r²SCAN and r²SCAN+rVV10 gives SrCuScTeSe2 (space group Cmcm) a highest polar LO phonon frequency of 261 cm⁻¹.
r²SCAN+rVV10 gives Ba2NpCl8 (space group C2/m) an E<sub>hull</sub> of 27 meV atom⁻¹, a crystal binding energy relative to isolated atoms of 4.42 eV atom⁻¹, a density of 4.46 g/cm3 and a SOC-corrected formation energy of -2.615 eV atom⁻¹.
vdW-DF-C09 gives scheelite-type calcium molybdate ((110) in-plane biaxial strain of -0.5%) a calculated lowest direct band-gap energy E<sub>dir</sub> of 3.138 eV. Measurements on unstrained CaMoO4 (tetragonal scheelite, I41/a) find a band gap of 3.79 eV (powder, UV-vis diffuse reflectance).
vdW-DF-cx gives α-VIr (space group Cmmm, #65) a net magnetic moment μ of 0.00 μB/atom.
r²SCAN gives Hf3C2O (space group C2/m) a width of the hyperbolic region of 0.00 eV and an average interband ε₂ between 800 and 2500 nm of 28.
r²SCAN + spin-orbit coupling predicts that K2AuSb (space group Cmcm) has a spin-orbit-induced spin splitting in the valence band of 0.00 meV, a valence-band spin-splitting coefficient α of 0.00 eV Å, a conduction-band spin splitting Δ<sub>c</sub> of 0.00 meV and a conduction-band spin-splitting coefficient α of 0.00 eV Å.
r²SCAN+rVV10 gives FeGa11Se30 (space group P1) a bulk modulus B of 21 GPa.
r²SCAN predicts that orthorhombic Ca<sub>2</sub>Au<sub>3</sub>Ga<sub>2</sub> (space group Cmcm, #63) has a real relative permittivity (n² − k²) at 633 nm of -8.3 and an ε<sub>2</sub> at 633 nm of 13.
r²SCAN gives the (1 1 0) facet of cubic Be<sub>3</sub>CrN<sub>4</sub> (space group P-43m, #215) (spin-restricted) a surface formation energy of 2.26 J m⁻².
WC gives stannite Cu2ZnGeS4 (space group I-42m) (remark: doubtful: it includes the strain energy of another functional's geometry) a formation energy of -0.45 eV atom⁻¹.
r²SCAN gives tetragonal SrAg<sub>2</sub>P<sub>4</sub>O<sub>12</sub> (space group P4/nbm, #125) (at T = 300 K) a frequency below which phonons contribute 50% of κ<sub>L</sub> of 70 cm⁻¹ and a frequency below which phonons contribute 90% of κ<sub>L</sub> of 489 cm⁻¹.
PET-OMAD-S (machine-learned potential) predicts that hexagonal Mg<sub>2</sub>ZnO<sub>3</sub> (space group P-6m2, #187) ((0001) in-plane biaxial strain of +2%) has an E(ε) − E(0) of 6.205 meV atom⁻¹ and a mean in-plane normal stress in the tension-positive convention of 4.261 GPa.
r²SCAN gives AgTaO3 (space group R3c) a main component V<sub>zz</sub> of the EFG tensor at O of -1.28 ×10²¹ V/m², an EFG asymmetry (O) of 0.87, an O quadrupolar coupling constant C<sub>Q</sub> (absolute value) of 0.790 MHz and a highest nuclear quadrupole resonance frequency of oxygen of 0.213 MHz.
r²SCAN gives AgBS2 (space group I-42d) an electron effective mass of 0.39 m_e.
r²SCAN gives V5Ga3 (space group I4/mcm) a bulk modulus B of 132 GPa.
r²SCAN shifted to the HSE06 gap gives ZrSi2O6 (space group C2/c) an energy at which direct absorption first reaches 1 per micrometre of 6.88 eV, a calculated absorption onset relative to the band gap of 0.09 eV, an energy at which direct absorption first reaches 10 per micrometre of 6.93 eV, an α<sub>dir</sub>(589 nm) of 0.00 per μm and an ideal solar cell efficiency for a 0.5 μm thick absorber with direct absorption only of 0.0 %.
r²SCAN+U shifted to the HSE06 gap predicts that triclinic Li<sub>2</sub>MgCrF<sub>6</sub> (space group P1, #1) has a static index of refraction (electronic only) of 1.42, an optical permittivity ε<sub>opt</sub> of 2.02, a 589 nm refractive index of 1.43, a Δn(λ → ∞) of 0.004, a birefringence at 589 nm of 0.004 and an Abbe number of 97.
r²SCAN predicts that Y6PdCu5 (space group Cmmm) has an unscreened free-carrier plasma energy ħω_p of 4.59 eV, a lowest unscreened intraband plasma energy over electric-field directions of 4.48 eV, a lowest bulk plasmon energy of 11.97 eV, a LSPR quality factor −ε′/ε″ (λ = 633 nm) of 0.45, a percentage of solar radiation absorbed by an opaque slab of 38 % and a luminous transmittance T<sub>lum</sub> for a 10 nm thin film of 51 %.
r²SCAN+rVV10 gives monoclinic Rb<sub>3</sub>Nd<sub>2</sub>TmTe<sub>6</sub> (space group C2/m, #12) a formation energy of -1.65 eV atom⁻¹.
r²SCAN predicts that AuNi4Er (space group F-43m) has a shear modulus of elasticity of 75.7 GPa, a modulus of elasticity of 197 GPa, a Poisson's ratio of 0.30, a density of 12.2 g/cm3, a modulus of hydrostatic compression of 167 GPa and a universal anisotropy of 0.04.
r²SCAN predicts that hexagonal HfFeSb (space group P-62m, #189) has a density of 10.9 g/cm3.
r²SCAN + spin-orbit coupling gives WTe2 (space group P-6m2) (remark: The undoped crystal's own electrons and holes change the coefficient by 10 μV/K or more up to 10¹⁹ per cm³ at 900 K, and the second set's often at heavier doping and lower temperature too. Those values hang on the gap, and on giving electrons and holes the same relaxation time. r2SCAN usually makes a gap too narrow) a relaxation-time-normalized electrical conductivity of the undoped crystal parallel to the a axis at 600 K of 0.0075 ×10¹⁸ per Ω m s and a relaxation-time-normalized electrical conductivity of the undoped crystal parallel to the a axis at 900 K of 0.16 ×10¹⁸ per Ω m s.
r²SCAN predicts that Mg2ZnMoN4 (space group I-42m) (at 600 K) has a cubic force at classical thermal amplitudes (% of harmonic) of 21, a 4ph percentage of the scattering rate of heat-carrying modes of 9 and a coherence contribution to lattice thermal conductivity in percent of 3.
r²SCAN gives cubic MgRhAgIn (space group F-43m, #216) an absorption cross section per unit volume of a small sphere in water from 400 to 700 nm of 28 μm²/μm³ and an absorption cross section per unit volume of a small sphere in water from 700 to 1350 nm of 5.9 μm²/μm³.
r²SCAN with HSE06 band edges predicts that F on Se's site in Ga2SiSe (space group I-42d) (in the growth that favours it most) has a formation energy (E<sub>F</sub> = E<sub>g</sub>/2) of 2.11 eV.
r²SCAN predicts that tetragonal La<sub>4</sub>Ag<sub>3</sub>Au (space group P4/mmm, #123) has an Au 5d orbital occupancy per atom of 9.5 and an occupied Au 5d band center relative to the Fermi level of -4.88 eV.
r²SCAN gives cubic Ti<sub>2</sub>NbV (space group F-43m, #216) a volume of 17.1 Å^3/atom.
r²SCAN predicts that tetragonal Mn<sub>3</sub>Co<sub>2</sub> (space group I4/mmm, #139) has a volume of 12.1 Å^3/atom.
r²SCAN predicts that TmRh2Ge2 (space group I4/mmm) has a Tm 5d orbital occupancy per atom of 2.0, an occupied Tm 5d band center relative to the Fermi level of -3.06 eV, a Rh 4d orbital occupancy per atom of 8.4, an occupied Rh 4d band center relative to the Fermi level of -3.22 eV, a Ge 4s orbital occupancy per atom of 1.3 and an occupied Ge 4s band center relative to the Fermi level of -9.84 eV.
r²SCAN gives Fe5Rh6Ge (space group P2/m) a formation energy of -0.29 eV atom⁻¹.
r²SCAN predicts that orthorhombic Cs<sub>4</sub>Au<sub>3</sub>Tl (space group Pmm2, #25) has a calculated band gap of 0.00 eV.
r²SCAN + spin-orbit coupling gives holes in RbNaS (space group P4/nmm) a Seebeck coefficient at 600 K and a carrier concentration of 1e+18 cm⁻³ of 761 μV K⁻¹, a Seebeck coefficient at 600 K and a carrier concentration of 1e+19 cm⁻³ of 563 μV K⁻¹, a Seebeck coefficient at 600 K and a carrier concentration of 1e+20 cm⁻³ of 368 μV K⁻¹ and a Seebeck coefficient at 600 K and a carrier concentration of 1e+21 cm⁻³ of 194 μV K⁻¹.